Computed values

1. Lu2BaK7B15O30 (R32): r2SCAN shifted to the HSE06 gap direct absorption edge (α = 1 μm⁻¹) 6.92 eV, calculated E_onset − E_g 0.76 eV, direct absorption edge (α = 10 μm⁻¹) 7.85 eV, absorption coefficient at 589 nm from direct transitions 0.00 per μm, photovoltaic efficiency limit of a 0.5 μm film from direct optical transitions 0.0 %
2. Ca3Ag2Zn (Cmmm): r²SCAN (remark: metallic, and in good metals electrons carry most of the heat) κ_el at room temperature from the Wiedemann–Franz relation 51 W/(m K), K/μ 2.48, P-wave velocity V_P 3.68 km/s, transverse speed of sound 1.88 km/s, average speed of sound 2.11 km/s, Debye characteristic temperature 215 K, κ_L,min 0.49 W/(m K)
3. MoSrO4 (P21/c): r²SCAN electron effective mass for density of states calculations 10 m_e, N_C (300 K) 7.9e+20 cm⁻³, energy difference between the first and second conduction bands 0.00 eV, m_h* 10 m_e, hole DOS effective mass 14 m_e, effective density of states in the valence band at room temperature 1.4e+21 cm⁻³
4. film of TiN (001) on Sr-terminated SrHfO3 (010) (orthorhombic perovskite structure): r2SCAN+rVV10 with HSE06 band edges E_c − E_F at the interface 1.04 eV
5. FeCaNa2O4 (I-4): r2SCAN+U ab-plane hole mass 15 m_e
6. rutile PbO2, +3% isotropic strain within the (001) plane: SCAN+rVV10 E_strain 11.15 meV per atom, direction-averaged in-plane stress σ_ip (positive for tension) 4.488 GPa
7. Ca4BiNTe (Cmcm), (101) surface, ending in Ca4BiNTe over Ca4BiNTe, from the bulk band edges: r2SCAN+rVV10 surface ionization potential (IP) 3.62 eV
8. Ba4Zr3TiO12 (P4/mmm), electrons: HSE06 with spin–orbit coupling thermopower at 900 K for a doping level of 1e+18 cm⁻³ -567 μV K⁻¹, thermopower at 900 K for a doping level of 1e+19 cm⁻³ -368 μV K⁻¹, thermopower at 900 K for a doping level of 1e+20 cm⁻³ -172 μV K⁻¹
9. AmHF10B2 (P21/m): r²SCAN electron effective mass for density of states calculations 9.2 m_e, N_C (300 K) 7e+20 cm⁻³, separation between the lowest conduction band and the next one of the same spin 0.10 eV, energy separation to the opposite-spin conduction band minimum 2.58 eV, m_h* 22 m_e, hole DOS effective mass 10 m_e
10. Co3Fe (P4/mmm), (1 0 2) surface plane, terminated by Co3Fe over Co3Fe: r²SCAN WF 5.07 eV
11. TiFe2NiO6 (R3): HSE heat of formation -1.98 eV atom⁻¹
12. CaRbSb (P4/nmm): r2SCAN+rVV10 E_hull 0.0 meV per atom, cohesive energy per atom 2.94 eV atom⁻¹, ρ 3.40 g/cm³, heat of formation with spin-orbit effects included -0.991 eV atom⁻¹
13. CaF2-type UN2, p-type conduction: r2SCAN with spin–orbit coupling (remark: The undoped crystal's own electrons and holes change the coefficient by 10 μV/K or more up to 10¹⁸ per cm³ at 600 K and up to 10²⁰ at 900 K, and the second set's often at heavier doping and lower temperature too. Those values hang on the gap, and on giving electrons and holes the same relaxation time. r2SCAN usually makes a gap too narrow. HSE06 gives these bands a gap of 1.35 eV) highest power factor normalised by the relaxation time at room temperature 53 ×10¹⁰ W/(m K² s), highest power factor normalised by the relaxation time at 600 K 120 ×10¹⁰ W/(m K² s), highest power factor normalised by the relaxation time at 900 K 150 ×10¹⁰ W/(m K² s)
14. Nb3Ra2FrO10 (P4/mmm): HSE calculated smallest valence-to-conduction band separation at the same k-point 3.20 eV, calculated band gap with SOC 2.74 eV, calculated spin-orbit-corrected direct band-gap energy 2.98 eV
15. Bi2Sn3Sb6 (R-3m): r2SCAN+rVV10 N(E_F) including spin-orbit coupling 0.22 per eV per atom
16. Zn4Ag3RbF12 (Im-3): r2SCAN with spin–orbit coupling depth of the split-off band below the valence-band maximum 0.017 eV, spin-orbit-induced spin splitting in the valence band 0.00 meV, valence-band linear Rashba/Dresselhaus spin-splitting coefficient 0.00 eV Å, conduction-band spin splitting Δ_c 0.00 meV, k-linear conduction-band spin-splitting coefficient 0.00 eV Å
17. AmNa5O6 (C2/m): r²SCAN rms vibrational amplitude of sodium along a single axis at T = 0 K 0.065 angstrom, rms vibrational amplitude of americium along a single axis at T = 0 K 0.026 angstrom, rms vibrational amplitude of oxygen along a single axis at T = 0 K 0.057 angstrom
18. HgMg2Se3 (Cc): r2SCAN and r2SCAN+rVV10 largest linear electro-optic coefficient 8.47 pm/V, (n³r)_max 116 pm/V, highest n³r normalized by the relative permittivity in the field direction 10.8 pm/V
19. Ti5Te4 (I4/m), Br substituting for Te, 1 in 12: PET-MAD-S 1.6 (machine-learned potential) substitution energy E_sub 0.46 eV
20. Mg3Se2S (Cc), interstitial H, in the growth that favours it most: r2SCAN+rVV10 with HSE06 band edges defect formation energy at mid-gap 2.10 eV
21. VSmO4 (I41/amd): r²SCAN K_0 134 GPa [expt.: bulk modulus = 129 GPa (powder, high-pressure X-ray diffraction in methanol-ethanol-water)]
22. Mg3BN3 (P4/mmm), started as Pmmm: AM05 energy relative to the P4/mmm phase 0.00 meV per atom
23. cubic ZrBaO3 (Pm-3m): an optimally tuned hybrid with spin-orbit coupling calculated band gap E_g 5.28 eV [expt.: band gap = 5.1 eV (powder, UV-vis diffuse reflectance)]
24. cubic ZnSe (110) on cubic ZrO2 (110): r2SCAN+rVV10 with HSE06 band edges valence band offset E_v(ZnSe) − E_v(ZrO2) 2.29 eV, conduction band offset E_c(ZnSe) − E_c(ZrO2) -0.362 eV